Crystal	Symmetry	Theory	Remark	Result	experiment
SrNiSi3	I4mm	DFT-r2SCAN	-	C_V at 50 K 19.5 J/(mol K); C_V at 100 K 60.5 J/(mol K); C_V at 200 K 100.0 J/(mol K); C_V at 298 K 112.5 J/(mol K); C_V at 600 K 121.5 J/(mol K); C_V at 1000 K 123.5 J/(mol K)	-
Rh2Sn3	P6_3/mmc	DFT-r2SCAN	-	energy above the ground-state hull 44 meV atom⁻¹; atomisation energy per atom 4.53 eV atom⁻¹; DOS at the Fermi level 0.33 per eV per atom; bare Sommerfeld coefficient 3.85 mJ/(mol K²); D_calc 9.14 g/cm^3; energy of formation including the spin-orbit interaction -0.395 eV atom⁻¹	-
FeCoAl12	Amm2	DFT-r2SCAN	-	C_V at 50 K 41 J/(mol K); C_V at 100 K 144 J/(mol K); C_V at 200 K 265 J/(mol K); C_V at 298 K 305 J/(mol K); C_V at 600 K 337 J/(mol K); C_V at 1000 K 344 J/(mol K)	-
Ca-doped SiO2 glass (19 cation % Ca)	-	r2SCAN+rVV10	a learned potential made the glass; the cells have voids	vibrational entropy at 300 K 1.82 k_B per atom; ZPE 98.1 meV atom⁻¹	-
Tl2Np2TiSe6	C2/m	r2SCAN+rVV10	-	energy above the ground-state hull 52 meV atom⁻¹; atomisation energy per atom 4.54 eV atom⁻¹; DOS at the Fermi level 0.09 per eV per atom; bare Sommerfeld coefficient 2.2 mJ/(mol K²); D_calc 7.21 g/cm^3; energy of formation including the spin-orbit interaction -1.237 eV atom⁻¹	-
Mg2Pd2Al3	C2/m	DFT-r2SCAN	-	energy above the ground-state hull 0.0 meV atom⁻¹; atomisation energy per atom 3.80 eV atom⁻¹; DOS at the Fermi level 0.26 per eV per atom; bare Sommerfeld coefficient 4.27 mJ/(mol K²); D_calc 4.75 g/cm^3	-
Cs2SrInSb2	Ibam	r2SCAN+rVV10	-	energy above the ground-state hull 87 meV atom⁻¹; atomisation energy per atom 2.66 eV atom⁻¹; DOS at the Fermi level 0.28 per eV per atom; bare Sommerfeld coefficient 3.90 mJ/(mol K²); D_calc 4.65 g/cm^3; energy of formation including the spin-orbit interaction -0.705 eV atom⁻¹	-
Li3Mn2ScSe6	C2/m	DFT-r2SCAN	-	energy above the ground-state hull 25 meV atom⁻¹; atomisation energy per atom 3.80 eV atom⁻¹; DOS at the Fermi level 0.29 per eV per atom; bare Sommerfeld coefficient 8.3 mJ/(mol K²); D_calc 4.60 g/cm^3	-
Co6PdPtNi	Cm	PBEsol+DMFT	-	coefficient of the T-linear term in the electronic heat capacity 154.80 mJ/(mol K²)	-
ordered SrMg0.5Zn1.5In2	P-4m2	DFT-r2SCAN	-	energy above the ground-state hull 63 meV atom⁻¹; atomisation energy per atom 2.30 eV atom⁻¹; DOS at the Fermi level 0.40 per eV per atom; bare Sommerfeld coefficient 4.70 mJ/(mol K²); D_calc 5.76 g/cm^3	-
Ti3SnO8	P2	harmonic phonons in HSE06 (as a correction to r2SCAN's)	-	phonon entropy at 298 K calculated with the HSE06 hybrid functional 190 J/(mol K); lattice heat capacity at 298 K from HSE06 harmonic phonons 218 J/(mol K); HSE06 ratio of the top to the bottom of the first phonon gap (1 if gapless) 1; ω_max(Γ) (HSE06, no LO-TO splitting) 821 cm-1; HSE06 imaginary soft-mode frequency (most negative value, 0 if none) 0 cm-1; wavenumber of the lowest-lying q = 0 optical phonon at the HSE06 level (negative for an unstable mode) 130 cm-1	-
Ag3PdSc3O8	C2/m	DFT-r2SCAN	-	C_V at 50 K 64 J/(mol K); C_V at 100 K 128 J/(mol K); C_V at 200 K 236 J/(mol K); C_V at 298 K 296 J/(mol K); C_V at 600 K 351 J/(mol K); C_V at 1000 K 366 J/(mol K)	-
Sr5Cu2Ga	I4/mcm	DFT-r2SCAN	-	energy above the ground-state hull 40 meV atom⁻¹; atomisation energy per atom 2.58 eV atom⁻¹; DOS at the Fermi level 0.65 per eV per atom; bare Sommerfeld coefficient 12.32 mJ/(mol K²); D_calc 3.94 g/cm^3	-
LaMgNi2Ga2	P-3m1	PBEsol+DMFT	-	coefficient of the T-linear term in the electronic heat capacity 9.870 mJ/(mol K²)	-
Sc3Hf2Zr3	Immm	DFT-r2SCAN	-	energy above the ground-state hull 89 meV atom⁻¹; atomisation energy per atom 5.16 eV atom⁻¹; DOS at the Fermi level 1.50 per eV per atom; bare Sommerfeld coefficient 28.32 mJ/(mol K²); D_calc 6.81 g/cm^3; energy of formation including the spin-orbit interaction 0.067 eV atom⁻¹	-
Y5ZrCu4	P4/mmm	DFT-r2SCAN	-	energy above the ground-state hull 51 meV atom⁻¹; atomisation energy per atom 4.33 eV atom⁻¹; DOS at the Fermi level 0.64 per eV per atom; bare Sommerfeld coefficient 15.0 mJ/(mol K²); D_calc 5.93 g/cm^3	-
ThGa2	P6/mmm	DFT-r2SCAN	-	energy above the ground-state hull 6 meV atom⁻¹; atomisation energy per atom 4.61 eV atom⁻¹; DOS at the Fermi level 0.19 per eV per atom; bare Sommerfeld coefficient 1.32 mJ/(mol K²); D_calc 9.27 g/cm^3; energy of formation including the spin-orbit interaction -0.741 eV atom⁻¹	ThGa2 (I41/amd): formation enthalpy = -165.3 kJ/mol, or -0.5711 eV/atom (298.15 K, high-temperature gallium solution calorimetry)
Ba3Sr7	Amm2	DFT-r2SCAN	-	energy above the ground-state hull 0.0 meV atom⁻¹; atomisation energy per atom 1.91 eV atom⁻¹; DOS at the Fermi level 0.52 per eV per atom; bare Sommerfeld coefficient 12.2 mJ/(mol K²); D_calc 2.87 g/cm^3	-
AgCN4H4	P-1	r2SCAN+rVV10	-	C_V at 50 K 36 J/(mol K); C_V at 100 K 65 J/(mol K); C_V at 200 K 96 J/(mol K); C_V at 298 K 117 J/(mol K); C_V at 600 K 164 J/(mol K); C_V at 1000 K 198 J/(mol K)	-
CrGa	P2_13	PBEsol+DMFT	not the ground state	coefficient of the T-linear term in the electronic heat capacity 15.354 mJ/(mol K²)	-
Gd2GeB2O8	Pbcn	DFT-r2SCAN	-	vibrational contribution to the entropy at 50 K 13 J/(mol K); vibrational contribution to the entropy at 100 K 51 J/(mol K); vibrational contribution to the entropy at 200 K 130 J/(mol K); vibrational contribution to the entropy at 298 K 203 J/(mol K); vibrational contribution to the entropy at 600 K 377 J/(mol K); vibrational contribution to the entropy at 1000 K 528 J/(mol K)	-
BaBAsO5	P3_121	DFT-r2SCAN	-	vibrational contribution to the entropy at 50 K 16.0 J/(mol K); vibrational contribution to the entropy at 100 K 47.2 J/(mol K); vibrational contribution to the entropy at 200 K 104.8 J/(mol K); vibrational contribution to the entropy at 298 K 152.0 J/(mol K); vibrational contribution to the entropy at 600 K 260.8 J/(mol K); vibrational contribution to the entropy at 1000 K 354.4 J/(mol K)	-
Be5Sc	P6/mmm	DFT-r2SCAN	-	lowest optical phonon frequency at Γ (imaginary shown as negative) 267.3 cm-1; orientation-averaged linear thermal expansion coefficient α_L(300 K) 9.509 ppm/K; α_⊥c(300 K) 9.963 ppm/K; linear thermal expansivity along c at 300 K 8.601 ppm/K; macroscopic Grüneisen parameter at 300 K 1.147; constant-pressure heat capacity (Cp) at 300 K 104.82 J/(mol K)	-
BaRh3Ge2	P6/mmm	DFT-r2SCAN	-	energy above the ground-state hull 6 meV atom⁻¹; atomisation energy per atom 5.06 eV atom⁻¹; DOS at the Fermi level 0.27 per eV per atom; bare Sommerfeld coefficient 3.84 mJ/(mol K²); D_calc 8.94 g/cm^3	-
LaRuGa2	Pnma	DFT-r2SCAN	-	energy above the ground-state hull 0.0 meV atom⁻¹; atomisation energy per atom 4.62 eV atom⁻¹; DOS at the Fermi level 0.21 per eV per atom; bare Sommerfeld coefficient 2.00 mJ/(mol K²); D_calc 7.92 g/cm^3	-
Pd6Te	R-3m	DFT-r2SCAN	-	energy above the ground-state hull 43 meV atom⁻¹; atomisation energy per atom 3.97 eV atom⁻¹; DOS at the Fermi level 0.67 per eV per atom; bare Sommerfeld coefficient 11.13 mJ/(mol K²); D_calc 11.43 g/cm^3; energy of formation including the spin-orbit interaction -0.128 eV atom⁻¹	-
Zr6PdIn	I4/mmm	DFT-r2SCAN	-	energy above the ground-state hull 86 meV atom⁻¹; atomisation energy per atom 5.33 eV atom⁻¹; DOS at the Fermi level 0.73 per eV per atom; bare Sommerfeld coefficient 13.76 mJ/(mol K²); D_calc 7.31 g/cm^3	-
Mg2In2Se5	P-3m1	r2SCAN+rVV10	-	C_V at 50 K 81.0 J/(mol K); C_V at 100 K 152.1 J/(mol K); C_V at 200 K 200.7 J/(mol K); C_V at 298 K 213.3 J/(mol K); C_V at 600 K 221.4 J/(mol K); C_V at 1000 K 223.2 J/(mol K)	-
BaCu3	Pmmn	DFT-r2SCAN	-	energy above the ground-state hull 13 meV atom⁻¹; atomisation energy per atom 3.44 eV atom⁻¹; DOS at the Fermi level 0.40 per eV per atom; bare Sommerfeld coefficient 3.80 mJ/(mol K²); D_calc 6.40 g/cm^3	-
NaCl-type SnS	-	DFT-r2SCAN	-	energy above the ground-state hull 96 meV atom⁻¹; atomisation energy per atom 3.50 eV atom⁻¹; DOS at the Fermi level 0.013 per eV per atom; bare Sommerfeld coefficient 0.06 mJ/(mol K²); D_calc 5.10 g/cm^3; energy of formation including the spin-orbit interaction -0.380 eV atom⁻¹	SnS (Pnma): cohesive energy = 682 kJ/mol, or 3.53 eV per atom (heats of formation), formation enthalpy = -100 kJ/mol (298 K); SnS (orthorhombic, Pnma): density = 5.08 g/cm³
Rb2SnSbH	P21/m	r2SCAN+rVV10	-	C_V at 50 K 66.5 J/(mol K); C_V at 100 K 88.5 J/(mol K); C_V at 200 K 101.5 J/(mol K); C_V at 298 K 108.0 J/(mol K); C_V at 600 K 117.0 J/(mol K); C_V at 1000 K 121.5 J/(mol K)	-
Ti3TaMoAl	I4/mmm	PBEsol+DMFT	-	coefficient of the T-linear term in the electronic heat capacity 22.260 mJ/(mol K²)	-